{"formula": "Na4H2RuN6O13 (C2/c, Z = 4, 293 K, diffraction)", "source": "experimental", "volume of the unit cell": "1242 Å³, or 11.95 Å³ per atom"}
{"formula": "GdAs (Fm-3m, 8 atoms per cell)", "source": "experimental", "volume of the unit cell": "201.6 Å³, or 25.21 Å³ per atom"}
{"formula": "Th6Mn23 (Fm-3m, Z = 4, diffraction)", "source": "experimental", "volume of the unit cell": "1964 Å³, or 16.93 Å³ per atom"}
{"formula": "Zr3Si (Ti3P type, P42/n, 32 atoms per cell)", "source": "experimental", "volume of the unit cell": "660.6 Å³, or 20.65 Å³ per atom"}
{"formula": "BaLa2O4 (Pnma, 28 atoms per cell, X-ray powder diffraction)", "source": "experimental", "volume of the unit cell": "499.5 Å³, or 17.84 Å³ per atom"}
{"formula": "VC (NaCl type, Fm-3m, Z = 4)", "source": "experimental", "volume of the unit cell": "73.14 Å³, or 9.14 Å³ per atom"}
{"formula": "Tb3CoGaS7 (P63, 24 atoms per cell, 173 K, X-ray diffraction)", "source": "experimental", "volume of the unit cell": "488.8 Å³, or 20.37 Å³ per atom"}
{"formula": "UGa5Co (P4/mmm, 7 atoms per cell, diffraction)", "source": "experimental", "volume of the unit cell": "120.5 Å³, or 17.21 Å³ per atom"}
{"formula": "Ni2FeS4 (spinel, Fd-3m, Z = 8)", "source": "experimental", "volume of the unit cell": "842.6 Å³, or 15.05 Å³ per atom"}
{"formula": "Ag5Zn8 (γ, cI52, I-43m, Z = 4)", "source": "experimental", "volume of the unit cell": "814.8 Å³, or 15.67 Å³ per atom"}
{"formula": "ZnSiAs2 (I-42d, Z = 4)", "source": "experimental", "volume of the unit cell": "342.4 Å³, or 21.40 Å³ per atom"}
{"formula": "Bi2Te2Se (R-3m, hexagonal axes, 15 atoms per cell, powder X-ray diffraction)", "source": "experimental", "volume of the unit cell": "474.9 Å³, or 31.66 Å³ per atom"}